DFT results

Eu4Bi3 in I-43d by r2SCAN+rVV10 → Eu 5d PDOS at E_F (states/eV/Eu atom) 0.20, Eu 4f PDOS at E_F (states/eV/Eu atom) 1.87, Bi 6s PDOS at E_F (states/eV/Bi atom) 0.008, Bi 6p PDOS at E_F (states/eV/Bi atom) 0.37
C12H14Cu3N16O6 in P-1, No. 2 by r2SCAN+rVV10 → magnetic moment per atom 0.1 μ_B/atom
BaNi2Sb2 in P21/m, No. 11 by DFT-r2SCAN → real part of the dielectric function at 633 nm -1.3, imaginary relative permittivity (2nk) at 633 nm 8.1
F6MoSc in Fm-3m, No. 225 by r2SCAN+U → m*_DOS (electrons) 3.3 m0, effective density of states at the conduction band edge at 300 K 1.5e+20 per cm³, CB1–CB2 separation within the CBM spin channel 0.17 eV, effective hole mass 6.2 m0, hole DOS effective mass 7.8 m0, valence band effective density of states N_v at 300 K 5.5e+20 per cm³
AgFeLiNbO5 in C2, No. 5 by DFT-r2SCAN → G 28 GPa, Young's modulus 77 GPa
CoHS2 in P21/m, No. 11 by r2SCAN+rVV10 → electron effective mass in a direction tilted 12 degrees from the a axis 0.33 m0, electron effective mass along the b axis 0.78 m0, electron effective mass at 12° from the normal to the ab plane 2.1 m0
Cd2Zn2Te3Se in C2, electrons by r2SCAN + SOC → maximum PF/τ at 900 K with a Seebeck coefficient of at least 100 μV/K in magnitude 6.2 ×10¹⁰ W/(m K² s)
CuGe2IrY in I-4m2, No. 119 by DFT-r2SCAN → reflectivity at 450 nm 42 %, reflectivity at 550 nm 41 %, reflectivity at 633 nm 42 %, reflectivity at 650 nm 44 %
Ga3Y2Zn in Imm2, No. 44 by DFT-r2SCAN → avg. Bader vol. (Y) 16.5 Å³, avg. Bader vol. (Zn) 19.8 Å³, avg. Bader vol. (Ga) 22.8 Å³
Cs2CoFeS4 in Fddd, at 300 K by r2SCAN+rVV10 (remark: These force constants put the top of the spectrum at 387 cm⁻¹, where frozen waves give 444, so the fit is doubtful) → lattice thermal conductivity along the a axis within a single 100 nm grain 2.4 W/m-K, phonon thermal conductivity in the b direction inside one 100 nm grain 0.63 W/m-K, grain-interior phonon thermal conductivity parallel to c at 100 nm grain size 0.34 W/m-K
Gd5Si3/Si(001), with Pt segregated at the interface by DFT-r2SCAN → interfacial energy σ -0.25 J/m^2
CV3 in Pnma, No. 62 by PET-OMAD-S (machine-learned potential) (remark: doubtful: it relaxed to a cell whose proportions differ from the given one's by over 8%) → VRH shear modulus G 105.3 GPa, Hill-averaged Young's modulus 276.1 GPa, total-energy difference E − E_Cmcm 7.98 meV/atom, Poisson's ratio (Voigt–Reuss–Hill average) 0.312, longitudinal wave velocity of the polycrystalline aggregate 7.684 km/s, polycrystalline shear wave velocity 4.020 km/s
LiCaYBr6 in P-31c, Mg on Y's site by DFT-HSE06 (remark: further charges may be stable) → charge-state transition level (−1/0) referenced to the VBM 0.74 eV, charge-state transition level (−1/0) under the CBM 4.48 eV
La2Au3InGa4 in P-4m2 by DFT-r2SCAN → DOS(E_F) (with SOC) 0.36 per eV per atom
orthorhombic silicon(IV) selenide by r2SCAN+rVV10 → average linear thermal expansivity at T = 300 K 30.0 ppm/°C, Grüneisen parameter γ at 300 K 0.79, thermal pressure coefficient at 300 K 1.0 MPa/K, relative volume increase due to zero-point motion 0.39 % of volume, V(300 K) 28.77 Å^3/atom, density ρ at T = 300 K 3.58 g/cc [experimental value: volume = 28.28 Å³/atom (diffraction), density = 3.65 g/cm³]
LaLi3P2 in P-3m1, No. 164 by DFT-r2SCAN → principal component of the electric field gradient at the lanthanum site -1.64 ×10²¹ V/m², lanthanum electric field gradient (EFG) asymmetry parameter 0.00, absolute value of the nuclear quadrupole coupling constant of lanthanum 8.16 MHz, La NQR frequency ν_NQR (highest line) 1.75 MHz, principal component of the electric field gradient at the phosphorus site 0.41 ×10²¹ V/m², phosphorus electric field gradient (EFG) asymmetry parameter 0.00